## La2PdGe in Amm2
r2SCAN meta-GGA results
E_hull: 33 meV per atom
cohesion energy: 4.86 eV atom⁻¹
DOS(EF): 0.33 per eV per atom
Sommerfeld parameter γ from the bare DOS at EF: 3.16 mJ/(mol K²)
mass per unit volume: 7.08 g/cm^3

## PdS in P42/mmc
r2SCAN meta-GGA results
mean coefficient of linear thermal expansion at T = 300 K: 4.574 ppm/K
Grüneisen parameter at 300 K: 0.736
constant-pressure heat capacity at 300 K: 44.02 J/(mol K)
S at 298.15 K: 55.76 J/(mol K)
experiment: PdS (P42/m): heat capacity 43.64 J/(mol K) (298.15 K, adiabatic), standard entropy 46 J/(mol K) (298 K)

## Cs3Ag2YF9 in P-3m1
r2SCAN meta-GGA results
E_hull: 11 meV per atom
cohesion energy: 4.15 eV atom⁻¹
DOS(EF): 0.21 per eV per atom
Sommerfeld parameter γ from the bare DOS at EF: 7.5 mJ/(mol K²)
mass per unit volume: 5.17 g/cm^3

## Hf2Ge in I4/mcm
r2SCAN meta-GGA results
constant-volume heat capacity (Cv, 50 K): 24.0 J/(mol K)
constant-volume heat capacity (Cv, 100 K): 51.6 J/(mol K)
constant-volume heat capacity (Cv, 200 K): 67.5 J/(mol K)
constant-volume heat capacity (Cv, 298 K): 71.4 J/(mol K)
constant-volume heat capacity (Cv, 600 K): 74.1 J/(mol K)
constant-volume heat capacity (Cv, 1000 K): 74.4 J/(mol K)